formula & space group & system & method & remark & result & measured \\
\hline
Mg4 Na4 Pb3 & C2/m, no. 12 & - & r2SCAN & - & bulk modulus K 25 GPa & - \\
Cs1 Nb1 Se4 Tl2 & I$\bar{4}$2m, no. 121 & - & PET-MAD-S 1.6 (machine-learned potential) & - & lowest q = 0 optical phonon frequency ν$_{opt}$ (minus sign if imaginary) 25.35 cm^-1 & - \\
In2 Pd1 & Fm$\bar{3}$m, no. 225 & - & r2SCAN & - & volume per atom 21.8 Å3/atom & - \\
Ca3PdSn3 & C2/m & - & r2SCAN & - & elastic tensor component C$_{46}$ 2.3 GPa & - \\
Ba1 Ge2 Sr3 & Pmc2$_1$, no. 26 & - & r2SCAN & - & elastic tensor component C$_{11}$ 53.8 GPa; elastic tensor component C$_{12}$ 21.6 GPa; elastic tensor component C$_{13}$ 15.3 GPa; elastic tensor component C$_{22}$ 51.1 GPa; elastic tensor component C$_{23}$ 20.0 GPa; elastic tensor component C$_{33}$ 44.2 GPa & - \\
film of orthorhombic SrHfO$_3$ (010) on cubic GeTe (100) & - & - & r²SCAN+rVV10 & - & work per unit area to separate the interface into two free surfaces 0.95 J/m^2; closest atomic contact across the interface 1.95 Å; interface dipole -1.20 eV & - \\
Er1 Pm3 S8 Tl4 & R$\bar{3}$m, no. 166 & - & HSE06 & 4f levels left out & calculated band gap in the presence of spin-orbit coupling 2.07 eV & - \\
Ag1 Ba1 Bi1 Se3 & P2$_1$/m, no. 11 & - & r²SCAN+SOC & The undoped crystal's own electrons and holes change the coefficient by 10 μV/K or more up to 10¹⁸ per cm³ at 600 K and up to 10¹⁹ at 900 K, and the second set's often at heavier doping and lower temperature too. Those values, of which some even have their sign reversed, hang on the gap, and on giving electrons and holes the same relaxation time. r2SCAN usually makes a gap too narrow. HSE06 gives these bands a gap of 1.00 eV & intrinsic charge-carrier density (n$_i$, 600 K) 2.5e+17 cm⁻³; intrinsic charge-carrier density (n$_i$, 900 K) 3.3e+18 cm⁻³ & - \\
Co1 La2 O6 Pt1 & P2$_1$/c, no. 14 & (010) slab, film thickness 5.8 Å & PBEsol+SOC & - & highest spin magnetic moment among all atomic sites 1.872 μ_B; maximum magnitude of the site-projected orbital moment 0.109 μ_B & - \\
Al9 Hf2 Li1 & P4/mmm, no. 123 & - & r2SCAN & - & Hf 5d contribution to N(E$_F$) in states per eV per Hf atom 0.73; Al 3p contribution to N(E$_F$) in states per eV per Al atom 0.23 & - \\
C28H18N2O2 & P21/c & at 6 GPa & r²SCAN+D3(BJ) & doubtful: the gap is so narrow that the bands may be crossed or inverted & calculated VBM–CBM gap 0.06 eV & C28H18N2O2 (P21/c): optical gap 1.7 eV (film, UV-vis absorption edge) \\
Cmce LaOS(201) on Cmcm SnSe(010) & - & - & r²SCAN+rVV10 with HSE06 band edges & - & valence-band offset (LaOS minus SnSe) -1.02 eV; conduction-band offset (LaOS minus SnSe) 1.00 eV & - \\
Cl1 Cs6 Ho21 S34 & C2/m, no. 12 & - & r²SCAN+rVV10 & - & elastic tensor component C$_{11}$ 90.7 GPa; elastic tensor component C$_{12}$ 26.8 GPa; elastic tensor component C$_{13}$ 26.8 GPa; elastic tensor component C$_{22}$ 85.2 GPa; elastic tensor component C$_{23}$ 37.9 GPa; elastic tensor component C$_{33}$ 86.7 GPa & - \\
Nb1 Pt1 Ru2 & P4/mmm, no. 123 & - & r2SCAN & - & EFG asymmetry (Nb) 0.00 & - \\
Ag2 Au2 Bi1 & C2/m, no. 12 & - & r2SCAN & - & ω$_p$ 5.37 eV; rms Fermi velocity ⟨v_F²⟩^(1/2) 9.55 ×10⁵ m/s; resistivity–mean free path product (ρλ) 17.4 ×10⁻¹⁶ Ω m²; minimum plasma frequency 4.74 eV; maximum plasma frequency 6.04 eV; ρ$_{0λ}$ along the best axis 14.5 ×10⁻¹⁶ Ω m² & - \\
Ga1 Mg1 Rh2 & P4/mmm, no. 123 & (102) slab & r2SCAN & - & electron work function 4.46 eV & - \\